{"formula": "cubic Cu₉NTe₃", "sg": "Pm3̄m, cubic", "xc": "PBEsol", "volume per atom [Å³ per atom]": 15.3}
{"formula": "orthorhombic InSe (indium selenide)", "sg": "Pnnm, orthorhombic", "xc": "optB88-vdW", "volume per atom [Å³ per atom]": 27.6}
{"formula": "rhombohedral Hf₃Cd₄B₄ (hafnium cadmium boride)", "sg": "R3̄m, rhombohedral", "xc": "r²SCAN", "volume per atom [Å³ per atom]": 15.0}
{"formula": "orthorhombic CaSnO₃ (calcium tin oxide)", "sg": "Pnma, orthorhombic", "xc": "rev-vdW-DF2", "volume per atom [Å³ per atom]": 12.5, "lab value": "volume 12.42 Å³/atom (diffraction)"}
{"formula": "PbGeSeO6", "sg": "P312", "case": "+0.75% uniaxial strain along [0001]", "xc": "LDA", "volume per atom [Å³ per atom]": 12.6}
{"formula": "Y2Ni3TlGe4", "sg": "P-4m2", "xc": "HSE06", "volume per atom [Å³ per atom]": 17.3}
{"formula": "Sc2Pd3Si", "sg": "P63/mmc", "xc": "r²SCAN", "volume per atom [Å³ per atom]": 16.4}
{"formula": "orthorhombic In₄Se₃ (indium selenide)", "sg": "Pnnm, orthorhombic", "xc": "r²SCAN", "volume per atom [Å³ per atom]": 28.6}
{"formula": "rhombohedral Bi₆O₈S", "sg": "R3̄, rhombohedral", "xc": "HSE06", "volume per atom [Å³ per atom]": 19.3}
{"formula": "monoclinic HfTaSeTe₃", "sg": "Pm, monoclinic", "case": "-1% biaxial strain in the (001) plane", "xc": "r2SCAN+rVV10", "volume per atom [Å³ per atom]": 27.1}
{"formula": "trigonal SiSe₂", "sg": "P3̄m1, trigonal", "xc": "HSE06+D3(BJ)", "volume per atom [Å³ per atom]": 20.1, "lab value": "SiSe2 (Ibam): volume 28.25 Å³/atom (diffraction)"}
{"formula": "rhombohedral HgMn₂UO₆ (mercury manganese uranium oxide)", "sg": "R3, rhombohedral", "xc": "r2SCAN+U+rVV10", "volume per atom [Å³ per atom]": 13.2}
{"formula": "trigonal Ti₂C (titanium carbide)", "sg": "P3̄m1, trigonal", "xc": "PBEsol", "volume per atom [Å³ per atom]": 12.9}
{"formula": "monoclinic PtSi₂ (platinum silicide)", "sg": "C2/m, monoclinic", "xc": "r²SCAN", "volume per atom [Å³ per atom]": 15.7}
{"formula": "tetragonal SrRuP (strontium ruthenium phosphide)", "sg": "P4/nmm, tetragonal", "xc": "PET-OMat-S (machine-learned potential)", "volume per atom [Å³ per atom]": 24.7}
{"formula": "monoclinic NbWO₅ (niobium tungsten oxide)", "sg": "C2/c, monoclinic", "xc": "r2SCAN+U", "volume per atom [Å³ per atom]": 12.2}